- Cu₅Ni₃ in Cmmm: PBEsol+DMFT coefficient of the T-linear term in the electronic heat capacity 22.464 mJ/(mol K²)
- C₄Ta₃Ti, (11-20)-cut slab, parent-cubic {110} orientation, thickness of about 8 Å, with replacement of the outermost tantalum by tungsten: PBEsol+DMFT coefficient of the T-linear term in the electronic heat capacity 9.424 mJ/(mol K²)
- PdNi7 in P-6m2: PBEsol+DMFT coefficient of the T-linear term in the electronic heat capacity 225.52 mJ/(mol K²)
- AgCu₂O₄ in Imma, under biaxial strain of -1.5% in the (010) plane: PBEsol+DMFT coefficient of the T-linear term in the electronic heat capacity 11.907 mJ/(mol K²)
- tetragonal N₃Nb₄, under uniaxial strain of +0.75% in the [110] direction: PBEsol+DMFT coefficient of the T-linear term in the electronic heat capacity 7.854 mJ/(mol K²)
- Al₄CrHf in Pmma: PBEsol+DMFT coefficient of the T-linear term in the electronic heat capacity 31.476 mJ/(mol K²)
- Ga₂InMg₂Ru in C2/m: PBEsol+DMFT coefficient of the T-linear term in the electronic heat capacity 5.796 mJ/(mol K²)
- AlTaV in Imma: PBEsol+DMFT coefficient of the T-linear term in the electronic heat capacity 6.618 mJ/(mol K²)
- CuSeTeV₆ in P-6: PBEsol+DMFT coefficient of the T-linear term in the electronic heat capacity 24.696 mJ/(mol K²)
- AgPd₄ in C2/m: PBEsol+DMFT coefficient of the T-linear term in the electronic heat capacity 21.540 mJ/(mol K²)
- iron distannide (FeSn₂) in I4/mcm: PBEsol+DMFT coefficient of the T-linear term in the electronic heat capacity 47.13 mJ/(mol K²)
- MgN₂Ti₃ in P6₃/mmc: PBEsol+DMFT (remark: doubtful: differences from other cells or methods may come from unequal k-meshes, smearings or other settings) coefficient of the T-linear term in the electronic heat capacity 8.094 mJ/(mol K²)
- MnNb₂ in P-3m1: PBEsol+DMFT coefficient of the T-linear term in the electronic heat capacity 6.078 mJ/(mol K²)
- CuNbRhRu in Pmmm: PBEsol+DMFT coefficient of the T-linear term in the electronic heat capacity 12.660 mJ/(mol K²)
- Nb2CrFe2Ru in C2/m: PBEsol+DMFT coefficient of the T-linear term in the electronic heat capacity 22.794 mJ/(mol K²)
- nickel diselenide (NiSe₂) in C2/m, under biaxial strain of +2.4% in the (001) plane: PBEsol+DMFT coefficient of the T-linear term in the electronic heat capacity 4.968 mJ/(mol K²); vs experimental value: unstrained NiSe2 (Pa-3): Sommerfeld coefficient 8.49 mJ/(mol K²) (by heat capacity)
- molybdenum(III) oxide (Mo₂O₃) in R-3c, under uniaxial strain of +2% in the [11-20] direction, other dimensions fixed: PBEsol+DMFT coefficient of the T-linear term in the electronic heat capacity 1.180 mJ/(mol K²)
- quaternary Heusler CoFeSnTi: PBEsol+DMFT coefficient of the T-linear term in the electronic heat capacity 37.112 mJ/(mol K²)
- BaCoSi2 in Pmmn, (100) surface, 3.9 Å film: PBEsol+DMFT coefficient of the T-linear term in the electronic heat capacity 11.852 mJ/(mol K²)
- CoSi in Pnma, (100) surface, 10.6 Å film: PBEsol+DMFT coefficient of the T-linear term in the electronic heat capacity 11.924 mJ/(mol K²)
- YVGe in P4/nmm, (100) surface, 5.8 Å film: PBEsol+DMFT coefficient of the T-linear term in the electronic heat capacity 22.596 mJ/(mol K²)
- ordered Ba₀.₅Sr₀.₅RhCoAs₂ in C222: PBEsol+DMFT coefficient of the T-linear term in the electronic heat capacity 14.340 mJ/(mol K²)
- Co₂MgZr in Fm-3m: PBEsol+DMFT coefficient of the T-linear term in the electronic heat capacity 4.164 mJ/(mol K²)
- B2 CoTi: PBEsol+DMFT coefficient of the T-linear term in the electronic heat capacity 10.816 mJ/(mol K²)
- C₂Fe₄SeSn in P-6m2, in the unit cell of V₄SnC₂Se: PBEsol+DMFT coefficient of the T-linear term in the electronic heat capacity 105.20 mJ/(mol K²)
- NbCo4Cu in F-43m: PBEsol+DMFT coefficient of the T-linear term in the electronic heat capacity 45.210 mJ/(mol K²)
- Ti3ZnAl3Si2 in P-62m, on the lattice of Sc3ZnAl3Si2: PBEsol+DMFT coefficient of the T-linear term in the electronic heat capacity 28.692 mJ/(mol K²)
- Co₄FeNi in P3m1: PBEsol+DMFT coefficient of the T-linear term in the electronic heat capacity 87.96 mJ/(mol K²)
- BaNiAuP in P4/nmm, (101) surface, 7.3 Å film: PBEsol+DMFT coefficient of the T-linear term in the electronic heat capacity 5.848 mJ/(mol K²)
- Al₃Co₃Cu in R3m, under uniaxial strain of +1.5% in the [0001] direction: PBEsol+DMFT coefficient of the T-linear term in the electronic heat capacity 55.811 mJ/(mol K²)
- CoCuPt₂ in R3m, (11-20)-oriented surface, film thickness 5.3 Å: PBEsol+DMFT coefficient of the T-linear term in the electronic heat capacity 69.44 mJ/(mol K²)
- ordered MgNi₂As₀.₅P₁.₅ in Amm2, strained +5.4% in shear between [100] and [001]: PBEsol+DMFT coefficient of the T-linear term in the electronic heat capacity 5.645 mJ/(mol K²)